Laboratory data

- Nb4GaS8 (F-43m, 52 atoms per cell, 50 K, diffraction): volume of the unit cell (experimental) 996 Å³, or 19.15 Å³ per atom
- NaEuSe2 (NaFeO2 type, R-3m, hexagonal axes, Z = 3): volume of the unit cell (experimental) 320.7 Å³, or 26.72 Å³ per atom
- Fe2P2O7 (P21/c, 44 atoms per cell, 298 K, diffraction): volume of the unit cell (experimental) 489 Å³, or 11.11 Å³ per atom
- Nd2Ir2O7 (cubic pyrochlore, Fd-3m, Z = 8, 300 K, powder neutron diffraction): volume of the unit cell (experimental) 1115 Å³, or 12.67 Å³ per atom
- MnMg6O8 (ordered defect NaCl superlattice, cubic, Fm-3m, 60 atoms per cell): volume of the unit cell (experimental) 588.5 Å³, or 9.81 Å³ per atom
- CsPrCdTe3 (Cmcm, Z = 4, 293 K, diffraction): volume of the unit cell (experimental) 926.3 Å³, or 38.59 Å³ per atom
- TbNi4Si (Cmmm, Z = 2, 298 K, powder X-ray diffraction): volume of the unit cell (experimental) 164 Å³, or 13.67 Å³ per atom
- C2H4N3 (P21/c, Z = 8, 93 K, diffraction): volume of the unit cell (experimental) 661.7 Å³, or 9.19 Å³ per atom
- Lu2NiSn6 (Cmmm, 18 atoms per cell, diffraction): volume of the unit cell (experimental) 418.3 Å³, or 23.24 Å³ per atom
- ZrGeTe (P4/nmm, Z = 2, diffraction): volume of the unit cell (experimental) 128.5 Å³, or 21.42 Å³ per atom
- SnSb (stistaite, trigonal, R-3m, hexagonal axes, 24 atoms per cell): volume of the unit cell (experimental) 691.4 Å³, or 28.81 Å³ per atom
- K2SeO4 (Pna21, Z = 12, diffraction): volume of the unit cell (experimental) 1401 Å³, or 16.68 Å³ per atom
- Ag2SrSiS4 (tetragonal Ag2BaGeS4 type, I-42m, 16 atoms per cell, 300 K, single crystal XRD): volume of the unit cell (experimental) 348.7 Å³, or 21.79 Å³ per atom
- Zr2BIr6 (Fm-3m, 36 atoms per cell, powder, X-ray diffraction): volume of the unit cell (experimental) 510.1 Å³, or 14.17 Å³ per atom
- Ba3CeRu2O9 (P63/mmc, Z = 2, diffraction): volume of the unit cell (experimental) 435.8 Å³, or 14.53 Å³ per atom
- NiAg2O2 (C2/m, Z = 2, diffraction): volume of the unit cell (experimental) 118.2 Å³, or 11.82 Å³ per atom
- HfS2 (hexagonal, P-3m1, 3 atoms per cell): volume of the unit cell (experimental) 66.87 Å³, or 22.29 Å³ per atom
- MgFe2O4 (spinel, Fd-3m, Z = 8, quenched from 850 C): volume of the unit cell (experimental) 586.8 Å³, or 10.48 Å³ per atom
- Ag25Bi3O18 (P-3, Z = 1, diffraction): volume of the unit cell (experimental) 725.6 Å³, or 15.77 Å³ per atom
- NdBMoO6 (P21/c, Z = 4, 292 K, diffraction): volume of the unit cell (experimental) 444.8 Å³, or 12.36 Å³ per atom
- CaAl12O19 (magnetoplumbite type, P63/mmc, Z = 2): volume of the unit cell (experimental) 586 Å³, or 9.16 Å³ per atom
- GaSe (rhombohedral, R3m, Z = 6, 298 K, hexagonal axes): volume of the unit cell (experimental) 290.6 Å³, or 24.21 Å³ per atom
- SrAg5 (hexagonal, P6/mmm, Z = 1, x-ray diffraction): volume of the unit cell (experimental) 128.6 Å³, or 21.44 Å³ per atom
- Ca2Ge3Pt (P6/mmm, 12 atoms per cell, diffraction): volume of the unit cell (experimental) 261 Å³, or 21.75 Å³ per atom